Computed values

Cs2TlMo3F12 (space group C2/m)
functional: r2SCAN+U
formation energy: -2.79 eV atom⁻¹

In2UCl6 (space group P21/c)
functional: r2SCAN+U
magnetization: 0.077 T

YCrO4F (space group P21/c)
functional: hybrid DFT (HSE06)
theoretical direct band gap: 3.99 eV
theoretical fundamental gap including spin–orbit effects: 3.92 eV

MgZn3Ga (space group P21/m)
functional: DFT (r2SCAN)
(ρλ)_max (worst transport axis): 19.6 ×10⁻¹⁶ Ω m²

strontium dihydroxide (Sr(OH)2) (space group Pnma)
functional: r2SCAN+rVV10
cohesive energy: 4.48 eV atom⁻¹

cadmium diphosphide (CdP2) (space group I4122)
functional: AMSET without the carriers' screening of phonons (r2SCAN's bands fitted to HSE06's, with spin-orbit coupling)
AMSET-calculated hole mobility μh at 600 K: 37 cm² V⁻¹ s⁻¹
p-type PF_max (AMSET, 600 K): 24.7 μW/(cm K²)
AMSET thermopower at 600 K for 10¹⁹ cm⁻³ hole doping: 398 μV K⁻¹
p-type zT_max at 600 K for an assumed κ_lat: 0.84
hole mobility μh at 600 K along the second-highest-mobility axis (AMSET): 29 cm² V⁻¹ s⁻¹
1/τ_POP (holes, pure crystal, 600 K): 86.6 per ps

Ra2AgBr6 (space group P21/c)
functional: r2SCAN+rVV10
Ag 4d PDOS per atom integrated over occupied states: 9.6
centroid of the occupied Ag 4d PDOS (E_VBM = 0): -3.41 eV
Br 4p PDOS per atom integrated over occupied states: 5.6
centroid of the occupied Br 4p PDOS (E_VBM = 0): -1.82 eV

amorphous Hf45Zr37Sc18 oxide
functional: r2SCAN+rVV10
remark: a learned potential made the glass
harmonic lattice specific heat CV at 100 K: 0.140 kJ/(kg K)
harmonic lattice specific heat CV at 150 K: 0.219 kJ/(kg K)
harmonic lattice specific heat CV at 200 K: 0.281 kJ/(kg K)
harmonic lattice specific heat CV at 250 K: 0.327 kJ/(kg K)
harmonic lattice specific heat CV at room temperature: 0.360 kJ/(kg K)
harmonic lattice specific heat CV at 400 K: 0.402 kJ/(kg K)

Li4CuNBr2 (space group Immm)
functional: hybrid DFT (HSE06)
theoretical energy band gap: 2.43 eV

HfW2O8 (space group P213), electrons
functional: HSE06+SOC
highest power factor normalised by the relaxation time at room temperature: 11 ×10¹⁰ W/(m K² s)
highest power factor normalised by the relaxation time at 600 K: 12 ×10¹⁰ W/(m K² s)
highest power factor normalised by the relaxation time at 900 K: 11 ×10¹⁰ W/(m K² s)

β-gallium sesquioxide (space group C2/m), Ge_Ga-C_O complex
functional: DFT (r2SCAN)
remark: C_O–Ge_Ga(+5) may not be converged; the host may rearrange around C_O–Ge_Ga(+5)
pair binding energy (energy released on pairing) for (C_O–Ge_Ga)^5+ from C_O^4+ + Ge_Ga^+: -1.60 eV

SrAg3F12 (space group R-3c)
functional: DFT (r2SCAN)
partial DOS of Ag 4d states at EF per eV and Ag atom: 0.57
partial DOS of Sr 4d states at EF per eV and Sr atom: 0.008
partial DOS of F 2p states at EF per eV and F atom: 0.61

RbPb2Br5 (space group I4/mcm)
functional: r2SCANh
theoretical direct band gap: 4.16 eV
experiment: optical gap = 3.47 eV (polarized optical absorption edge)

Ag2VF6 (space group P42/mnm)
functional: r2SCAN+U
average atomic basin volume of silver from Bader analysis: 20.3 Å³
average atomic basin volume of vanadium from Bader analysis: 6.5 Å³
average atomic basin volume of fluorine from Bader analysis: 14.7 Å³

CaAg8 (space group I4/mmm)
functional: DFT (r2SCAN)
volume-normalized absorption cross section of a small nanosphere in water (400–700 nm): 41 μm²/μm³
volume-normalized absorption cross section of a small nanosphere in water (700–1350 nm): 1.8 μm²/μm³

SrSnTeO6 (space group P312), Sb_Te center
functional: r2SCAN with HSE06 band edges
remark: further charges may be stable
unpaired-spin count for q = 0: 1
unpaired-spin count for q = -1: 0.00

Pd14AgSb (space group P4/mmm)
functional: DFT (r2SCAN)
Sb 5p PDOS per atom integrated over occupied states: 3.0
occupied Sb 5p band center relative to the Fermi level: -4.91 eV

Cs2MnCl5 (space group I4mm)
functional: r2SCAN+U+rVV10
volume per atom: 32.6 Å3/atom

scheelite-type lithium scandium tetrafluoride
functional: DFT (r2SCAN)
ρ: 3.42 g/cm³
formation energy ΔEcp relative to the most competing phases: -9 meV atom⁻¹
cohesive energy per atom: 5.42 eV atom⁻¹

HfNiAs (space group Pnma)
functional: DFT (r2SCAN)
Hf 5d PDOS per atom integrated over occupied states: 3.3
occupied Hf 5d band center relative to the Fermi level: -3.16 eV
Ni 3d PDOS per atom integrated over occupied states: 8.9
occupied Ni 3d band center relative to the Fermi level: -2.45 eV
As 4s PDOS per atom integrated over occupied states: 1.5
occupied As 4s band center relative to the Fermi level: -12.94 eV

rhombohedral Cs2O(0001)/trigonal ThCu2P2(0001) stack
functional: r2SCAN+rVV10
work of separation: 0.59 J m⁻²
smallest cross-interface atomic separation: 3.82 Å
interfacial dipole energy: -2.42 eV

Ti2NP (space group R3m)
functional: DFT (LDA)
mean density of states in a window of roughly ±0.2 eV centred on EF: 0.129 states/eV per atom

AgCu3Al3 (space group R3m)
functional: hybrid DFT (HSE06)
theoretical energy band gap: 0.00 eV

K3ErSc2S6 (space group C2/m)
functional: DFT (r2SCAN)
formation energy: -2.08 eV atom⁻¹

MgTixGe1−xO3 (x = 0.375) (space group R-3), randomly substituted solid solution
functional: hybrid DFT (HSE06)
theoretical fundamental gap including spin–orbit effects: 5.34 eV

Ru5InSi4 (space group P4/mmm)
functional: DFT (r2SCAN)
Si 3p PDOS per atom integrated over occupied states: 2.5
occupied Si 3p band center relative to the Fermi level: -5.05 eV

CrMnP (space group Pnma)
functional: DFT (r2SCAN)
density of states at the Fermi energy: 0.39 per eV per atom

In3Ga2P2Bi3 (space group C2)
functional: DFT (r2SCAN)
lowest q = 0 optical phonon frequency ν_opt (minus sign if imaginary): 44.35 cm^-1

AlPTe4 (space group P-42c)
functional: r2SCAN+rVV10
remark: without LO-TO splitting
highest Γ-point phonon frequency: 382 cm^-1

La2Rh3AgSn4 (space group P-4m2)
functional: DFT (r2SCAN)
ρ: 8.63 g/cm³

ordered Ba0.5Ca0.5Zn (space group Pmc21)
functional: DFT (r2SCAN)
barium electric field gradient (Vzz): -9.86 ×10²¹ V/m²
quadrupole asymmetry parameter for barium: 0.05
abs(CQ) for Ba: 56.3 MHz
highest-frequency Ba NQR line: 28.1 MHz
calcium electric field gradient (Vzz): -3.02 ×10²¹ V/m²
quadrupole asymmetry parameter for calcium: 0.99

SrPtO3 (space group Cmcm)
functional: DFT (r2SCAN)
vibrational Helmholtz energy A_vib at 50 K: 64 meV atom⁻¹
vibrational Helmholtz energy A_vib at 100 K: 63 meV atom⁻¹
vibrational Helmholtz energy A_vib at 200 K: 53 meV atom⁻¹
vibrational Helmholtz energy A_vib at 298 K: 37 meV atom⁻¹
vibrational Helmholtz energy A_vib at 600 K: -51 meV atom⁻¹
vibrational Helmholtz energy A_vib at 1000 K: -223 meV atom⁻¹